For barium, the first ionization potential is 5.21 eV. The measured first ionization potential of bromine is 11.81 eV. Oxygen has a first ionization potential of 13.62 eV. Lanthanum's first ionization potential is 5.58 eV. The element Es has a first ionization potential of 6.37 eV. In the gas phase, aluminum has a first ionization potential of 5.99 eV as a free atom. The first ionization potential of the Bk atom is 6.20 eV. For uranium, the first ionization potential is 6.19 eV. Thallium's first ionization potential is 6.11 eV. Polonium's first ionization potential is 8.42 eV.